DFT results

| formula | symmetry | method | remark | result | measured |
|---|---|---|---|---|---|
| Ba2NiCu | R3m, #160 | optPBE-vdW | - | lowest optical phonon frequency at Γ (imaginary shown as negative) 50.20 cm-1 | - |
| Y2VMoSi2C | Cm, #8 | DFT (r2SCAN) | - | d_NN(V–C) 1.94 Å; d_NN(Mo–C) 2.04 Å; distance between nearest silicon atoms 2.48 Å; d_NN(Y–C) 2.58 Å | - |
| Sc2AsO | R-3m, #166 | DFT (PBEsol) | - | resistivity ρ at 300 K 65.7 uOhm cm | - |
| monoclinic gallium(II) telluride | C2/m, #12 | hybrid DFT (HSE06) | - | calculated lowest direct bandgap 1.70 eV; calculated SOC-corrected band gap 1.62 eV; calculated smallest direct gap including spin–orbit coupling (SOC) 1.64 eV | band gap = 1.66 eV (layered, 300 K), band gap = 1.8 eV (layered, 0 K) |
| γ-ferric oxyhydroxide | Cmc2_1, #36 | r2SCAN+U+rVV10 | - | largest on-site spin moment (sphere-integrated) 3.97 μB; energy of the most stable non-altermagnetic spin configuration with respect to the most stable altermagnetic one -98 meV per magnetic atom | FeO(OH) (Pnma): ordered moment = 3.64 μB (for Fe, at 65 K, by neutron diffraction, on a powder) |
| CuInZrTe2Se | Cmcm, #63 | r2SCAN+rVV10 | - | calculated SOC-corrected band gap 0.00 eV | - |
| Cs3Cr2SnCl9 | C2, #5 | r2SCAN+U+rVV10 | - | total magnetic moment per atom 0.53 μ_B/atom | - |
| Sr3Pd4Si2 | C2/m, #12 | DFT (r2SCAN) | - | C_abs/V of a small sphere in water (400–700 nm) 27 μm²/μm³; C_abs/V of a small sphere in water (700–1350 nm) 6.5 μm²/μm³ | - |
| BaFeF4 | Cmc2_1, #36 | r2SCAN+U | - | volume per atom 15.2 Å³ per atom | volume = 15.33 Å³/atom (diffraction) |
| Ca3BBiO3 | P6_3/mmc, #194 | DFT (r2SCAN) | - | average high-frequency dielectric constant 5.404; n_avg (long-wavelength limit, mean over directions) 2.325; refractive index difference n_e − n_o -0.139 | - |
| gallium tantalate (GaTaO4) | I4_1md, #109 | DFT (r2SCAN) | - | high-frequency dielectric constant 4.70; ε_0 − ε_∞ 31.3; n 2.17; Δn 0.068; electronic zero-frequency reflectivity R(0) 0.136; electronic polarizability 8.58 Å³ per formula unit | - |
| HgCdTe2 | P-4m2, #115 | DFT (r2SCAN) | - | (∂E_g/∂T)_V at 300 K 0.11 meV/K; constant-volume zero-point band-gap renormalisation -15 meV; electron-phonon renormalization of the band gap at 300 K (fixed lattice) 31 meV | - |
| CoPd2 | I4/mmm | PET-OMat-S (machine-learned potential) | without LO-TO splitting | maximum zone-center phonon frequency (no LO-TO splitting) 227 cm-1 | - |
| Heusler Co2MnGa | Fm-3m, #225 | PBEsol+DMFT | - | max. long-lived d moment (PM state) 3.241 μB; maximum instantaneous local moment of a d shell 3.463 μB | - |
| Rb3BAs2 | C2/c, #15 | r2SCAN + spin-orbit coupling | - | undoped conductivity σ divided by scattering time τ at 900 K 9.8e-05 ×10¹⁸ per Ω m s | - |
| Ca2LaTaO6 | R-3, #148 | DFT (r2SCAN) | - | formation enthalpy -3.36 eV atom⁻¹ | - |